Computed values

Formula; Symmetry; System; Functional; Remark; Result; measured
CrIrBr6; C2; -; r²SCAN+U+rVV10; -; E_form -0.69 eV/atom; -
LaNbVO6; C2; -; HSE; -; calculated Eg^dir 3.07 eV; -
W2NiB2; Immm; p-type carriers; HSE06 + spin-orbit coupling; -; "S at carrier concentration 1e+18 cm⁻³ and T = 600 K 1 uV/K; S at carrier concentration 1e+19 cm⁻³ and T = 600 K 2 uV/K; S at carrier concentration 1e+20 cm⁻³ and T = 600 K 12 uV/K; S at carrier concentration 1e+21 cm⁻³ and T = 600 K 74 uV/K"; -
MnGeOSe; P21/c; -; r²SCAN; -; conduction-band effective mass 1.40 mₑ; -
CsNa2Au3; P4/mmm; -; GGA-PBEsol; -; lowest q = 0 optical phonon frequency ν_opt (minus sign if imaginary) 34.56 cm-1; -
Pnma CaSc2O4(001) on Pa-3 MgSe2(100); -; -; r²SCAN+rVV10 with HSE06 band edges; -; "Ev(CaSc2O4) - Ev(MgSe2) -1.90 eV; Ec(CaSc2O4) - Ec(MgSe2) 0.632 eV"; -
LaPtGa; P63/mmc; -; vdW-DF2; -; calculated band-gap energy 0.00 eV; -
RbHgIrF6; P312; -; r²SCAN; -; "calculated Eg^dir 1.18 eV; calculated band gap including spin-orbit coupling 0.73 eV"; -
NaNbSe2; P-6m2; -; HISS+SOC; without LO-TO splitting; maximum zone-center phonon frequency (no LO-TO splitting) 330 cm-1; -
HgBeTe2; Pna21; -; r²SCAN+rVV10 and r²SCAN; signs depend on the cell's orientation; "piezoelectric strain coefficient d15 3.5 pC/N; piezoelectric strain coefficient d24 4.4 pC/N; piezoelectric strain coefficient d31 0.7 pC/N; piezoelectric strain coefficient d32 0.4 pC/N; piezoelectric strain coefficient d33 -0.2 pC/N"; -
ordered Mg0.4Zn0.4Cd0.2Se0.8Te0.2; Cm; Cm ordering, 50% unlike pairs; r²SCAN; -; total energy minus that of the Cm configuration in which 47% of pairs are unlike -1.515 meV atom⁻¹; -
AlAs1−xSbx (x = 0.875)/HgxCd1−xSe (x = 0.3125) heterojunction, pseudomorphic on AlAs0.125Sb0.875(110); -; -; HSE06 + spin-orbit coupling; this method failed a lab check: barrier for electrons; Ec(Hg0.3125Cd0.6875Se) - Ec(AlAs0.125Sb0.875) -1.507 eV; -
ordered Ba0.5Sr0.5PtAs; P-3m1; -; GGA-PBEsol; without LO-TO splitting; maximum zone-center phonon frequency (no LO-TO splitting) 211 cm-1; -
CuSi2P3; Cc; -; r²SCAN + spin-orbit coupling; The undoped crystal's own electrons and holes change the coefficient by 10 μV/K or more up to 10¹⁸ per cm³ at 600 K and up to 10¹⁹ at 900 K, and the second set's often at heavier doping and lower temperature too. Those values, of which some even have their sign reversed, hang on the gap, and on giving electrons and holes the same relaxation time. r2SCAN usually makes a gap too narrow. HSE06 gives these bands a gap of 0.98 eV; "undoped electrical conductivity over relaxation time along the third principal axis at 300 K 6.1e-05 ×10¹⁸ per Ω m s; undoped electrical conductivity over relaxation time along the third principal axis at 600 K 0.032 ×10¹⁸ per Ω m s; undoped electrical conductivity over relaxation time along the third principal axis at 900 K 0.32 ×10¹⁸ per Ω m s"; -
Zr6GaN; R-3; -; SCAN+rVV10; doubtful: it includes the strain energy of another functional's geometry; E_form -0.66 eV/atom; -
Ba2SeF2; I4/mmm; -; GGA-PBEsol; -; conduction-band effective mass 0.87 mₑ; -
Im-3m Na(110) on P42/mnm RuIn3(101); -; -; r²SCAN+rVV10 with HSE06 band edges; this method failed a lab check: a barrier's change between two metals on one substrate; "ΦBn 0.387 eV; ΦBp 0.172 eV"; -
C18H12N6O4Zn; C2; -; r²SCAN+rVV10; -; mean atomic volume 10.2 Å3/atom; volume = 10.78 Å³/atom (293 K, diffraction)
Ca3As2P; P-62m; electron carriers; r²SCAN + spin-orbit coupling; The undoped crystal's own electrons and holes change the coefficient by 10 μV/K or more up to 10¹⁹ per cm³ at 300 K, up to 10¹⁹ at 600 K and up to 10²⁰ at 900 K, and the second set's often at heavier doping and lower temperature too. Those values hang on the gap, and on giving electrons and holes the same relaxation time. r2SCAN usually makes a gap too narrow. HSE06 gives these bands a gap of 0.37 eV; maximum power factor divided by relaxation time at 300 K with a Seebeck coefficient magnitude of at least 100 μV/K 20 ×10¹⁰ W/(m K² s); -
BaCu3InS4; Ama2; Al_In, site fraction 1/4; HSE12; -; "calculated width of the largest electronic gap close to EF 2.637 eV; calculated HOMO-LUMO gap 2.637 eV"; undoped BaCu3InS4 (Ama2): band gap = 2.02 eV (UV-vis diffuse reflectance)
InxAl1−xP (x = 0.6875)/In0.625Al0.25Ga0.125As heterojunction, pseudomorphic on InP(001); -; -; HSE06 + spin-orbit coupling; -; "Ec(In0.625Al0.25Ga0.125As) - Ec(In0.6875Al0.3125P) -0.524 eV; Ev(In0.6875Al0.3125P) - Ev(In0.625Al0.25Ga0.125As) -0.386 eV; calculated energy gap of In0.6875Al0.3125P 1.835 eV; calculated energy gap of In0.625Al0.25Ga0.125As 0.924 eV"; -
RbCrSnS4; Pm; -; r²SCAN+rVV10; -; "Néel temperature 80 K; mean-field transition temperature TMF 188 K; TCW 21 K; magnon bandwidth 54 meV; spin-wave velocity along the fastest direction 14 km/s"; -
Mn2WSi; Fm-3m; -; r²SCAN; -; calculated band gap including spin-orbit coupling 0.00 eV; -
ordered Mg0.5Zn0.5Se; I-42d; p-type carriers; r²SCAN + spin-orbit coupling; -; "S at carrier concentration 1e+18 cm⁻³ and T = 600 K 652 uV/K; S at carrier concentration 1e+19 cm⁻³ and T = 600 K 455 uV/K; S at carrier concentration 1e+20 cm⁻³ and T = 600 K 263 uV/K; S at carrier concentration 1e+21 cm⁻³ and T = 600 K 111 uV/K"; -
MgTa2Ir3Sb3; Cc; H_i, optimal growth conditions for forming the defect; r²SCAN with HSE06 band edges; -; defect formation energy at mid-gap 1.60 eV; -
Li4FeAsO6; C2; -; HSE; -; "largest sphere-integrated Fe moment magnitude 4.02 μ_B; largest sphere-integrated O moment magnitude 0.10 μ_B"; -
SrP2; P21/c; at 300 K; r²SCAN; -; "κL,a 1.6 W/(m K); lattice contribution to the b-axis thermal conductivity 1.3 W/(m K); lattice thermal conductivity along [001] 1.4 W/(m K)"; -
Cu2PtO4; C2/m; -; r²SCAN+U; -; "Néel temperature 38 K; mean-field transition temperature TMF 72 K; TCW -25 K; magnon bandwidth 51 meV; spin-wave velocity along the fastest direction 15 km/s; minimum spin-wave velocity 0.32 km/s"; -
KMoO2(AsO4); Pnma; -; r²SCAN; -; "1D u_rms(K) at 298 K 0.152 angstrom; 1D u_rms(Mo) at 298 K 0.078 angstrom; 1D u_rms(As) at 298 K 0.075 angstrom; 1D u_rms(O) at 298 K 0.107 angstrom"; -
YWN3; R3c; -1% axial strain in the [11-20] direction; r²SCAN; -; "lowest q = 0 optical phonon frequency ν_opt (minus sign if imaginary) 112.4 cm-1; average ε∞ 10.83; isotropically averaged refractive index n(λ → ∞) 3.291"; -
α-NiS; -; -; PET-OMAD-S (machine-learned potential); -; mean atomic volume 12.7 Å3/atom; volume = 13.71 Å³/atom (300 K, diffraction)
CdHg2Zn2Te5; I-4m2; (100) surface, 4.5 Å film; HSE; -; γ_surf 0.15 J/m2; -